{"formula": "tetragonal AuCsBr₃ perovskite", "sg": "I4/mmm", "xc": "HISS", "HISS-predicted energy gap [eV]": 0.93, "offset of the lowest direct gap above the band gap calculated with HISS [eV]": 0.05, "measured": "band gap 1.6 eV (optical measurement)"}